First-principles data

At the DFT (LDA) level, Pb$_7$S$_2$SeTe$_4$ in R3m shows an average volume per atom of 29.0 Å³/atom.

According to optB88-vdW, the (0001) surface of BaPb3 in R-3m (5.7 Å film) (remark: doubtful: it includes the strain energy of another functional's geometry) has a specific surface energy of 0.42 J m⁻².

According to DFT-PBEsol, SrSnSe2 in Cm (remark: doubtful: the gap is so narrow that the bands may be inverted) has an effective mass of electrons of 0.14 mₑ.

According to DFT-r2SCAN, SrIn$_4$Sn in P6/mmm has a Sn 5p electron count per atom (filled states) of 2.3 and a normalized first moment of the occupied Sn 5p projected density of states about E$_F$ of -2.91 eV.

At the DFT-HSE06 level, CaPuTiO6 in P-31c shows a theoretical E$_{gap}$ of 2.49 eV.

According to r²SCAN+rVV10, Bi$_5$Se$_8$ in F-43m has a heat of formation of -0.30 eV atom⁻¹.

According to DFT-r2SCAN, Ce$_3$CuSiS$_7$ in P6$_3$ (evaluated at temperature T = 600 K) has a κ$_L$ ∥ a (within one 100 nm grain) of 0.86 W/(m K), an intragrain lattice thermal conductivity along b for a grain size of 100 nm of 0.86 W/(m K) and an intragrain lattice thermal conductivity along c for a grain size of 100 nm of 1.1 W/(m K).

At the r²SCAN+rVV10 level, C$_{11}$H$_7$ClO$_3$ in P-1 shows a V$_{zz}$ at the Cl nucleus of 35.2 ×10²¹ V/m², an electric field gradient asymmetry η at the chlorine nucleus of 0.11, an absolute value of eQV_zz/h at the chlorine nucleus of 69.5 MHz and a position of the highest-frequency peak in the chlorine NQR spectrum of 34.8 MHz.

According to DFT-r2SCAN, MgCd2HgS4 in Amm2 (remark: without LO-TO splitting) has a highest optical phonon frequency at Γ of 324 cm-1.

At the DFT-r2SCAN level, Ru3Rh in P-6m2 shows a shortest Ru–Ru distance of 2.61 Å and a minimum Ru–Rh interatomic distance of 2.69 Å.

According to DFT-r2SCAN, Rh2O3(II)-type gallium sesquioxide has an electronic part of the relative permittivity (ε$_{el}$) of 4.21, an ionic dielectric constant of 11.6, a n of 2.05, a birefringence of 0.011, a below-gap reflectance of 0.119 and an optical polarizability of 5.79 Å³ per formula unit. In experiments on Ga2O3 (β, C2/m), the electronic permittivity is 3.53 and the refractive index is 1.95 (at 800 nm, approximate, anisotropy very small).

At the DFT-HSE06 level, LuScZnIn in I4/mmm shows a heat of formation of -0.44 eV atom⁻¹.

According to DFT-r2SCAN, Mg$_2$BN$_2$Cl in Pbca (evaluated at temperature T = 300 K) has a κ$_L$ along a of 2.3 W/(m K), a phonon thermal conductivity along b of 2.8 W/(m K) and a lattice thermal conductivity along the c axis of 2.7 W/(m K).

According to r²SCAN+rVV10, amorphous Ge$_{24}$Sb$_{15}$Se$_{40}$Te$_{21}$ (remark: a learned potential made the glass; this method failed its lab check; its conductivities tend to be low) has an Allen-Feldman thermal conductivity at 300 K of 0.143 W/(m K) and a heat diffusivity at 300 K of 0.113 mm²/s.

At the DFT-r2SCAN level, KCaP3O9 in P-6c2 (remark: signs depend on the cell's orientation) shows a piezoelectric stress constant (e$_{22}$) of 0.09 C/m².

At the r²SCAN+rVV10 level, MgB$_2$ (10-11) on top of Gd$_2$O$_3$ (110) (remark: this method failed a lab check: work of separation) shows a work of separation per unit area of 1.32 J m⁻².

According to DFT-HSE06, the complex formed by Re at the W position and N at the Se position (ReW–NSe) in 2H-tungsten(IV) selenide in P6$_3$/mmc (remark: at or just beyond a band edge in HSE06) has a trap level E$_t$ − E$_v$ (+1/0) of -0.04 eV, a trap depth E$_c$ − E$_t$ (+1/0) of 1.48 eV, a trap level E$_t$ − E$_v$ (0/−1) of 1.45 eV and a trap depth E$_c$ − E$_t$ (0/−1) of 0.00 eV.

At the DFT-r2SCAN level, CaYZn$_2$ in P4/mmm shows a Drude plasma energy ħΩ_p of 4.02 eV, a root-mean-square Fermi velocity of 5.42 ×10⁵ m/s, a ρ·λ of 17.6 ×10⁻¹⁶ Ω m², a minimum unscreened plasma frequency of 3.33 eV, a Drude plasma energy (maximum over directions) of 5.11 eV and a resistivity × MFP along the best axis of 11.8 ×10⁻¹⁶ Ω m².

At the DFT-r2SCAN level, SrY4Si3O13 in P63 shows a conduction-band effective mass parallel to the ab plane of 13 mₑ and an electron effective mass along the c axis of 1.2 mₑ.

At the r²SCAN+rVV10 level, Cs$_5$PS$_4$Cl$_2$ in Amm2 shows a Cs 5p electron count per atom (filled states) of 6.0, a cesium 5p band centre (filled states only, valence band top at zero) of -7.92 eV, a P 3p electron count per atom (filled states) of 2.8, a S 3p electron count per atom (filled states) of 4.9, a sulfur 3p band centre (filled states only, valence band top at zero) of -1.46 eV and a Cl 3p electron count per atom (filled states) of 5.8.

At the r²SCAN+rVV10 level, AgIn$_5$Te$_8$ in P-42m shows a heat of formation of -0.40 eV atom⁻¹. Measurements on AgIn5Te8 (P-42m) find a formation enthalpy of -507 kJ/mol, or -0.375 eV per atom (at 298 K, by electromotive force measurements).

According to DFT-r2SCAN, Ca$_3$Ti$_2$O$_7$ in Imm2 has a m$_h$* (∥ b) of 1.1 mₑ, a hole effective mass along [001] of 2.1 mₑ and a m$_h$* along a of 2.6 mₑ.

At the PET-OMat-S+D3(BJ) (machine-learned potential) level, ordered MgSi$_{0.5}$Ge$_{0.5}$PAs in C2 (C2 ordering, 50% unlike pairs) shows a configurational energy relative to the ordered C2 structure containing 67% unlike pairs of 1.731 meV per atom.

According to DFT-r2SCAN, MgHfIrCu in F-43m has an unscreened Drude plasma energy of 5.17 eV, an energy of the lowest-lying plasmon of 14.07 eV, a −Re(ε)/Im(ε) at a wavelength of 633 nm of 0.01, a total solar absorptance of an opaque surface of 43 %, a visible light transmittance of a 10 nm film of 41 % and a ⟨ε$_2$^inter⟩ (800–2500 nm) of 32.

At the DFT-r2SCAN level, AgZn$_2$AlO$_4$ in I-42m shows a piezoelectric stress coefficient e$_{33}$ maximized over crystal orientation of 0.68 C/m², an effective d$_{33}$ along the optimum direction of 7.4 pC/N, a largest shear piezoelectric strain coefficient of 13.9 pC/N, an abs(d$_h$) of 0.0 pC/N, a largest longitudinal open-circuit electric field per unit uniaxial stress of 86.1 mV m/N and a max. thickness-mode k² of 2.8 %.

At the DFT-r2SCAN level, trigonal cadmium hexacyanoosmate(II) in P-31m shows an effective mass of holes in the a–b plane of 1.6 mₑ and a hole effective mass along [001] of 1.1 mₑ.

At the r²SCAN+rVV10 with HSE06 band edges level, the Mg$_3$Sb$_2$ (10-11)/CuInSe$_2$ (110) heterojunction shows a ΔE$_v$ (film relative to the substrate) of 0.697 eV and a ΔE$_c$ (film relative to the substrate) of 0.473 eV.

At the the bands' velocities (r²SCAN, with PBEsol's spin-orbit correction) level, Pd$_3$TeSe$_3$ in R3m (spin-orbit: if heavy) shows a Drude plasma frequency from r2SCAN, SOC-corrected where applicable of 4.37 eV.

At the DFT-r2SCAN level, ScNi12 in I4/mmm shows a Sc magnetic moment of -0.15 μ_B.

At the DFT-r2SCAN level, hafnium(IV) silicate (HfSiO$_4$) in I4$_1$/amd (-3% uniaxial deformation along [110], cell otherwise fixed) shows a strain energy of 9.940 meV per atom and a stress along the uniaxial loading direction (positive for tension) of -10.10 GPa.

According to HSE06 with spin–orbit coupling, GaSb/In0.625Al0.3125Ga0.0625As0.8125Sb0.1875 on GaSb(001) has a ΔE$_c$ (second layer relative to the first layer) of -0.494 eV, a ΔE$_v$ (first layer relative to the second layer) of 0.532 eV, a theoretical bandgap of the first layer of 0.589 eV and a theoretical bandgap of the second layer of 0.627 eV.

According to r²SCAN+rVV10 with HSE06 band edges, the zinc-blende BN (110)/SrMg$_2$N$_2$ (0001) heterojunction has a ΔE$_v$ (film relative to the substrate) of -1.86 eV and a ΔE$_c$ (film relative to the substrate) of 0.987 eV.